| compound | space group | system | theory | remark | result | experiment |
|---|---|---|---|---|---|---|
| TiMnIrGe | F-43m | neutral Ge-on-Ir antisite, 32-atom cell | optB86b-vdW | - | net magnetic moment of the simulation cell (spin only) 0.932 Bohr magnetons; highest spin moment of any atom 0.161 Bohr magnetons | - |
| BiIr₄S₈ (bismuth iridium sulfide) | C2/m | - | DFT (r2SCAN) | metallic, and in good metals electrons carry most of the heat | bulk-to-shear modulus ratio 1.89; longitudinal acoustic velocity 4.87 km/s; transverse sound velocity 2.71 km/s; average elastic wave velocity v_m 3.02 km/s; Debye temperature θ_D 342 K; theoretical minimum κ_L 0.83 W m-1 K-1 | - |
| Ca-Ni-Ga compound Ca₂Ni₂Ga₃ | C2/m | - | DFT (r2SCAN) | - | real part of the dielectric function at 633 nm -0.52; optical dielectric constant (imaginary part, 633 nm) 15 | - |
| B₇N₄As₃ | I4̄m2 | with the lattice vectors of B₇N₄P₃ | AM05 | - | theoretical VBM–CBM gap 0.0 eV | - |
| Ra2VSi2O8 | P4bm | - | r²SCAN+U | - | V_zz(Si) 2.91 ×10²¹ V/m²; EFG asymmetry (Si) 0.88 | - |
| BiSc15In32O72 | P3 | - | hybrid DFT (HSE06) | - | theoretical VBM–CBM gap 2.7 eV | - |
| C₆H₅O₂N | P1̄ | - | r²SCAN+rVV10 | without LO-TO splitting | top zone-centre optical mode 3225 cm-1 | - |
| beryllium diphosphide | P4₁2₁2 | p-type transport | r²SCAN + SOC | - | thermoelectric power (TEP) at 300 K with doping of 1e+18 per cubic centimetre 531 uV/K; thermoelectric power (TEP) at 300 K with doping of 1e+19 per cubic centimetre 334 uV/K; thermoelectric power (TEP) at 300 K with doping of 1e+20 per cubic centimetre 150 uV/K; thermoelectric power (TEP) at 300 K with doping of 1e+21 per cubic centimetre 47 uV/K | - |
| C₂₂H₂₄CuN₄O₄ | P1̄ | (111) surface plane, top layer H, then half a plane of H, half a plane of H and NH, from the bulk band edges | hybrid DFT (HSE06) | - | valence band maximum below the vacuum level 5.5 eV | - |
| Sc-Ni-Zn compound Sc₅Ni₄Zn | P4/mmm | - | DFT (r2SCAN) | - | shortest Sc–Ni distance 2.70 Å; shortest Sc–Zn distance 2.88 Å | - |
| LiAg2LaCl6 | R3 | - | r²SCAN+rVV10 | - | E_above_hull 75 meV atom⁻¹; energy of cohesion 3.77 eV atom⁻¹; crystallographic density D_x 3.90 g/cm^3 | - |
| Pd-Zn-Al compound Pd₆ZnAl | P4/mmm | - | DFT (r2SCAN) | metallic, and in good metals electrons carry most of the heat | bulk-to-shear modulus ratio 4.17; longitudinal acoustic velocity 4.71 km/s; transverse sound velocity 2.01 km/s; average elastic wave velocity v_m 2.27 km/s; Debye temperature θ_D 277 K; theoretical minimum κ_L 0.82 W m-1 K-1 | - |
| BaMgPt2Ga2 | P-3m1 | - | DFT (r2SCAN) | - | free-carrier plasma frequency 5.43 eV; RMS Fermi velocity 7.41 ×10⁵ m/s; electrical resistivity times electron MFP 13.4 ×10⁻¹⁶ Ω m²; lowest plasma frequency ω_p 1.81 eV; plasma frequency along the direction where it is highest 6.52 eV; ρλ product along the best axis 9.53 ×10⁻¹⁶ Ω m² | - |
| Mn-Ir compound Mn₃Ir | P6₃/mmc | (0001) surface plane, top layer Mn₃Ir, then Mn₃Ir | DFT (r2SCAN) | - | surface relaxation Δz of the outer Ir atoms (relative to the slab center, outward positive) -0.12 Å | - |
| Sn₄TiS₄Se₆ | P3m1 | at 4 GPa | HSE06+D3(BJ) | - | cell volume per atom 21 Å³ per atom | - |
| BiAuO₂ (bismuth gold oxide) | C2/m | - | r²SCAN + SOC | - | energy separation of the spin-split valence bands 0.00 meV; VB spin-splitting coefficient α 0.00 eV Å; spin splitting of the conduction band 0.00 meV; SOC-induced spin-splitting parameter α (conduction band) 0.00 eV Å | - |
| half-Heusler yttrium platinum antimonide | - | p-type transport | HSE06 + SOC | - | thermoelectric power (TEP) at 900 K with doping of 1e+18 per cubic centimetre 218 uV/K; thermoelectric power (TEP) at 900 K with doping of 1e+19 per cubic centimetre 298 uV/K; thermoelectric power (TEP) at 900 K with doping of 1e+20 per cubic centimetre 143 uV/K | - |
| Hf₂V₂CN₂ | Imm2 | - | DFT (r2SCAN) | - | lowest zone-centre optic mode frequency (negative when imaginary) 121.5 cm-1 | - |
| CsKCAs₂ | Cm | superlattice with a 1 + 1 repeat | AM05 | doubtful | CBM effective mass 1.05 m0 | - |
| CuInHfSe₄ (copper indium hafnium selenide) | Imma | - | DFT (r2SCAN) | - | E_above_hull 58 meV atom⁻¹; energy of cohesion 4.18 eV atom⁻¹; crystallographic density D_x 6.71 g/cm^3; DFT+SOC formation energy -0.925 eV atom⁻¹ | - |
| rock-salt MnTe | Fm-3m | - | r²SCAN+rVV10 | without LO-TO splitting | top zone-centre optical mode 122 cm-1 | MnTe (F-43m): highest zone-centre phonon 190 cm⁻¹ (film, 17 K, Raman scattering) |
| CaGeC₂O₆ | R3̄ | with the lattice vectors of CaSnC₂O₆ | HSE06+BSE | - | electron–hole binding energy of the lowest direct excitonic state 1.104 eV; E_opt (first bright exciton) 4.242 eV; absorption edge at α = 10 μm⁻¹ 4.023 eV; reflectance R at λ = 589 nm 11.70 %; optical constant n at 589 nm 2.040 | - |
| Tl₃YSb₂Te₆ | C2/m | - | r²SCAN+rVV10 | - | mean Bader atomic volume of thallium 31.8 Å³; mean Bader atomic volume of yttrium 16.8 Å³; mean Bader atomic volume of antimony 25.3 Å³; mean Bader atomic volume of tellurium 40.3 Å³ | - |
| Gd₇CoI₁₂ (gadolinium cobalt iodide) | P1 | - | r²SCAN+rVV10 | - | √⟨u_a²⟩ of I at 298 K 0.134 Å; RMS atomic displacement (I, b axis, 298 K) 0.135 Å; r.m.s. amplitude of thermal vibration of I along the c-axis at T = 298 K 0.135 Å | - |
| Mg₂ZnTe₃ (magnesium zinc telluride) | Cc | aluminum-for-zinc substitution | r²SCAN+rVV10 with HSE06 band edges | - | unpaired-spin count for q = +1 0.00; unpaired-spin count for q = 0 1; unpaired-spin count for q = -1 0.00 | - |
| Ti-V-Ga compound Ti₆VGa | Amm2 | - | DFT (r2SCAN) | - | Ti 3d projected DOS at the Fermi level (states/eV per Ti atom) 0.81; V 3d projected DOS at the Fermi level (states/eV per V atom) 0.38; Ga 4s projected DOS at the Fermi level (states/eV per Ga atom) 0.018; Ga 4p projected DOS at the Fermi level (states/eV per Ga atom) 0.24 | - |
| SrCa6Mg2 | C2/m | - | DFT (r2SCAN) | - | K_0 20 GPa | - |
| Mn-Ru-Rh-Sn compound MnRuRhSn | F4̄3m | - | DFT (r2SCAN) | - | CIELAB lightness L* 74; a* 0.00; CIE b* -2; chroma (C*_ab) 2 | - |
| titanium | P6₃/mmc | diffusion of interstitial nitrogen, hcp | DFT (r2SCAN) | - | E_mig for 3D diffusion 2.50 eV | - |
| Fe₃GaAs₂ (iron gallium arsenide) | R3̄m | - | DFT (r2SCAN) | - | K_0 104 GPa | - |
| VSe2 | P63/mmc | - | r²SCAN+rVV10 | - | imaginary dielectric function ε_2 (interband only) at 0.5 eV 8.1; imaginary dielectric function ε_2 (interband only) at 0.75 eV 6.5; imaginary dielectric function ε_2 (interband only) at 1 eV 11; imaginary dielectric function ε_2 (interband only) at 1.25 eV 13; imaginary dielectric function ε_2 (interband only) at 1.5 eV 17; imaginary dielectric function ε_2 (interband only) at 2 eV 13 | - |
| F-43m NbFeSb(100) on Fm-3m MgO(100) | - | - | r²SCAN+rVV10 | - | work per unit area to separate the interface into two free surfaces 1.13 J/m^2; shortest film–substrate distance 1.92 Å; interfacial dipole shift 0.84 eV | - |